First-principles data

Formula  Space group  System  experimental value  Theory  Result
tetragonal AsB2Ir5Zn2  P4/mbm  -  -  r²SCAN  calculated band-gap energy 0.00 eV
tetragonal CoTi3  P4/mmm  -  -  PET-OMat-S (machine-learned potential)  Voigt–Reuss–Hill shear modulus 51.19 GPa; Young's modulus (Voigt–Reuss–Hill average) 135.5 GPa; C11 199.2 GPa; C12 92.87 GPa; C13 95.77 GPa; C33 183.5 GPa
cubic O6Ra2ScU  Fm-3m  -  -  r²SCAN  theoretical density 8.70 g/cm³; crystal binding energy relative to isolated atoms 6.47 eV atom⁻¹
fcc Ru  -  neutral lattice vacancy, supercell size: 27 atoms  -  SCAN  D(E) averaged from about 0.4 eV below to about 0.4 eV above EF 1.024 states/eV per atom
rhombohedral MgPbSe2  R-3m  -  -  GGA-PBEsol  C33 96.76 GPa; C44 39.91 GPa; isotropic Poisson ratio (VRH) 0.279; polycrystalline longitudinal sound velocity 3.882 km s⁻¹; transverse elastic wave velocity in the polycrystal 2.150 km s⁻¹; θD from the mean sound velocity 246.0 K
monoclinic BaO3PbSn  P21/m  -  -  r²SCAN  net magnetic moment μ 0.00 μB per atom
cubic MgO  Fm-3m  sheared by +1.5% between the [001] and [110] axes  -  PBE+D3(BJ)  hole effective mass (harmonic mean over directions) 0.914 mₑ; E_strain 0.952 meV per atom; shear stress σs 2.175 GPa
rhombohedral ordered In0.5Al0.5Bi  R-3m  [0001] axis strained uniaxially by -1.5%  -  GGA-PBE  D(E) averaged from about 0.2 eV below to about 0.2 eV above EF 0.622 states/eV per atom; Fermi-surface average of vF 8.153 10⁵ m/s
orthorhombic AuLi3S2  Ibam  -  volume 17.04 Å³/atom (153 K, diffraction)  r²SCAN  average volume per atom 17.1 Å³ per atom
cubic FePV  F-43m  -  -  GGA-PBEsol  lowest optical phonon frequency at Γ (imaginary shown as negative) 307.6 cm-1; birefringence (ne − no) 0.000
cubic perovskite CaCoH3  -  -  -  GGA-PBEsol  theoretical density 4.07 g/cm³
Y4Cu2O9  I-42m  no spin  -  r²SCAN+rVV10  E_f -2.74 eV atom⁻¹